DFT results

| Compound | Symmetry | Case | Theory | Remark | Result | measured |
|---|---|---|---|---|---|---|
| ordered Ba3PtBr1.5Cl0.5 | C2/m | - | r²SCAN+rVV10 | - | energy of formation -1.65 eV/atom | - |
| SrMnTeO6 | P312 | at 600 K | r²SCAN+U | - | lattice thermal conductivity within one 100 nm grain (a) 4.7 W/(m K); lattice thermal conductivity within one 100 nm grain (b) 4.7 W/(m K); lattice thermal conductivity within one 100 nm grain (c) 2.2 W/(m K) | - |
| Re6CoNi | P-6m2 | - | MACE-MPA-0 (machine-learned potential) | - | energy of formation 0.05 eV/atom | - |
| amorphous Ge40As26Se34 | - | - | r²SCAN+rVV10 | a learned potential made the glass | mean Born charge (As) -0.33 e; mean Born charge (Ge) 1.82 e; mean Born charge (Se) -1.87 e | - |
| cobalt dibromide | P-3m1 | - | r²SCAN+U+rVV10 | - | calculated least direct gap 2.66 eV | CoBr2 (P-3m1): band gap 3.0 eV (film, 1 layer, scanning tunnelling spectroscopy) |
| La2PtO4 | I4/mmm | - | DFT (r2SCAN) | - | electrons per atom (filled shells, O 2p) 4.8; band centre from the Fermi level (filled shells, O 2p) -3.04 eV | - |
| PdBi2/BiOCl monolayer contact | - | - | r²SCAN+rVV10 with HSE06 band edges | this method failed a lab check: a barrier's change between two contacts, against spectra | hole barrier 3.84 eV | - |
| SrBiFeTiO6 | R3 | at 300 K | r²SCAN+U | - | frequency below which heat is carried (50%) 46 cm-1; frequency below which heat is carried (90%) 209 cm-1 | - |
| Ruddlesden–Popper Cs2SnI2Cl2 | I4/mmm | electrons | r²SCAN + spin-orbit coupling | - | highest power factor over relaxation time (with a coefficient of at least 100 microvolt per K, 600 K) 11 ×10¹⁰ W/(m K² s); highest power factor over relaxation time (with a coefficient of at least 100 microvolt per K, 900 K) 32 ×10¹⁰ W/(m K² s) | - |
| SrMn2Sb2 | I4/mmm | at 0.5 GPa | hybrid DFT (HSE06) | - | calculated smallest direct gap 1.264 eV; largest spin moment on one atom 4.480 μB | - |
| Pd9ZnSb2 | P4/mmm | - | DFT (r2SCAN) | - | resistivity times mean free path along worst axis 43.5 ×10⁻¹⁶ Ω m² | - |
| amorphous Ge37Si8Se55 | - | - | r²SCAN+D3 | a learned potential made the glass | formation energy -0.194 eV/atom | - |
| tetragonal CuGaTe2(110)/cubic InAs(110) stack | - | - | r²SCAN+rVV10 with HSE06 band edges | - | valence offset (film less substrate) 0.22 eV | - |
| Mg(H2PO4)2·2H2O | P21/c | - | hybrid DFT (HSE06) | - | electronic permittivity 2.33; refractive index 1.53; birefringence 0.055; reflectance below the gap 0.044; electronic polarisability 13.5 Å³ per formula unit | - |
| Ti5Mo3 | Pmm2 | - | EAM (force field) | without LO-TO splitting | top optical phonon 309 cm-1 | - |
| TeSO5 | P-1 | - | r²SCAN+rVV10 | - | nearest neighbours (S–O) 1.43 Å; nearest neighbours (Te–O) 1.86 Å | - |